calcium uranium oxide (CaU2O6) in Immm
functional: r2SCAN meta-GGA
cell volume per atom: 12.8 Å^3/atom

terbium nickel nitride (Tb2NiN) in P6_3/mmc
functional: DFT (PBEsol)
cell volume per atom: 17.3 Å^3/atom

Ce-Pt-Al compound CePt2Al2 in P4/nmm
functional: DFT (PBE)
maximum on-site magnetic moment: 0.69 Bohr magnetons
saturation magnetisation μ_0M_s: 0.00 T
magnitude of the spin polarization at the Fermi level: 0.0 %
energy change from FM to the most stable non-FM ordering: -3 meV per magnetic atom

Mn3Co2ZnSb3 in Imm2
functional: r2SCAN meta-GGA
density: 7.45 g/cc
E_compound − E_competing phases: 69 meV/atom
cohesive energy: 3.26 eV per atom
D(EF): 0.30 per eV per atom

Ca4AgPSe2 in Cmmm
functional: r2SCAN meta-GGA
density: 3.53 g/cc
E_compound − E_competing phases: 90 meV/atom
cohesive energy: 3.99 eV per atom

barium calcium silicide (BaCa2Si) in I4/mcm
functional: r2SCAN meta-GGA
cell volume per atom: 34.3 Å^3/atom

tin sulfide (SnS) in Ama2
functional: HSE06 with spin-orbit coupling
offset of the lowest direct bandgap above the fundamental bandgap (HSE06 hybrid functional with spin–orbit interaction): 0.38 eV
Eg(HSE06) − Eg(HSE06+SOC): 0.02 eV

fluorite-type Al2Cu in Fm-3m, (110) surface, 10.1 Å film
functional: PBE+D4
calculated bandgap energy: 0.00 eV
experiment: bulk Al2Cu (Al2Cu type, I4/mcm): band gap 0 eV (a metal, no gap)

zinc telluride (ZnTe), (001) plane strained biaxially by +3%
functional: DFT (PBEsol)
density: 5.616 g/cc
nearest-neighbor distance averaged over all atoms: 2.649 angstrom
shortest Te–X distance (X in the first shell): 2.649 angstrom
longest Te bond length in the first coordination shell: 2.649 angstrom
out-of-plane strain ε⊥ for the (001) orientation: -3.542 %
experiment: unstrained ZnTe (zincblende, F-43m): density 5.65 g/cm³ (300 K)

cadmium thiogallate (CdGa2S4)
functional: r2SCAN+rVV10
cell volume per atom: 22.4 Å^3/atom
experiment: volume 22.37 Å³/atom (diffraction)

Ca3Cu2S2F4 in I4/mmm
functional: the Wannier-Mott model (on r2SCAN's masses and permittivity)
exciton binding energy Eb (Wannier–Mott model): 0.261 eV
a_exc (Wannier-Mott): 6.5 angstrom

Er-Pd-In compound ErPdIn in P-62m
functional: DFT (PBE)
density: 9.91 g/cc
E_compound − E_competing phases: -36 meV/atom
D(EF): 0.79 per eV per atom

lithium niobium oxide (Li7NbO6) in P1
functional: r2SCAN meta-GGA
cell volume per atom: 8.9 Å^3/atom

Gd-Cu-Zn compound Gd4Cu5Zn3 in Pm
functional: DFT (PBE)
maximum on-site magnetic moment: 6.99 Bohr magnetons
saturation magnetisation μ_0M_s: 0.00 T
magnitude of the spin polarization at the Fermi level: 0.0 %
energy change from FM to the most stable non-FM ordering: -13 meV per magnetic atom

rhodium palladium silicide (RhPdSi) in P-62m
functional: r2SCAN meta-GGA
photon-energy span of the hyperbolic band: 0.00 eV
chroma √(a*² + b*²): 2
L*: 75
CIE a*: 2
CIE b*: 1
minimum plasma energy over polarizations: 4.12 eV

TiTaN3 in R3c
functional: r2SCAN meta-GGA
E_form: -1.34 eV per atom

barium cadmium sulfide (BaCdS2) in Pnma
functional: an optimally tuned hybrid (PBE-based)
tuned percentage of short-range HF exchange: 32.2 %
second central moment of the Wannier function used in the tuning procedure: 2.61 Å²

potassium lanthanum bromide (K2LaBr5) in Pnma
functional: r2SCAN+rVV10
density: 4.02 g/cc
E_compound − E_competing phases: -37 meV/atom
cohesive energy: 3.86 eV per atom
experiment: K2LaBr5 (Pnma): density 3.9 g/cm³ (single crystal, Ce-doped)

MgIn3 in I4/mmm
functional: r2SCAN meta-GGA
density: 6.29 g/cc
cohesive energy: 2.29 eV per atom
D(EF): 0.359 per eV per atom

VAuZn2 in P4/mmm
functional: PET-OMAD-S (machine-learned potential)
E_form: -0.07 eV per atom

strontium cobalt tin oxide (Sr2CoSnO6) in R-3
functional: r2SCAN+rVV10
density: 6.30 g/cc
cohesive energy: 5.19 eV per atom

TaLuS2 in P-6m2
functional: HSEsol
remark: doubtful: the step to a band edge, which was taken from another method's bands, may not hold here
calculated bandgap energy: 0.00 eV

LaF3 in P63/mmc
functional: r2SCAN meta-GGA
E_form: -4.49 eV per atom
experiment: LaF3 (hexagonal, P-3c1): formation enthalpy -1700 kJ/mol (298 K)

GeSSe, sheet
functional: DFT (PBE)
remark: doubtful
E_vac − E_CBM: 5.93 eV

hexagonal InGaO3
functional: DFT (PBEsol)
lowest optical phonon frequency at Γ (imaginary shown as negative): 82.20 1/cm
Tr(κL)/3 at 300 K: 21.83 W/m·K
c-axis phonon thermal conductivity κph at T = 300 K: 20.21 W/m·K
average κL at 300 K (isotopically pure): 21.93 W/m·K

LiNi2H2 in P-3m1
functional: DFT (PBEsol)
cell volume per atom: 7.3 Å^3/atom

indium nitride (InN), (0001) plane strained biaxially by -3%
functional: r2SCANh
calculated direct band gap: 0.653 eV
experiment: unstrained InN (P63mc): band gap 0.7 eV (approximate)

KSbBr2Cl2 in P2/c
functional: HSE06 hybrid DFT
calculated direct band gap: 3.77 eV

Cs2Pb2O3 in R3m
functional: r2SCAN, static, by perturbation theory
zero-frequency second-order non-linear optical coefficient d of the powder: 7.14 pm/V
static SHG d_max (parallel polarizations): 9.00 pm/V

cubic perovskite KMnF3 in Pm-3m
functional: r2SCAN+U
cell volume per atom: 14.8 Å^3/atom
experiment: volume 14.70 Å³/atom (298 K, diffraction)

α-Ti in P6_3/mmc
functional: spline MEAM (force field)
lowest optical phonon frequency at Γ (imaginary shown as negative): 138.6 1/cm

niobium boride (Nb3B4) in Immm
functional: r2SCAN meta-GGA
E_form: -0.84 eV per atom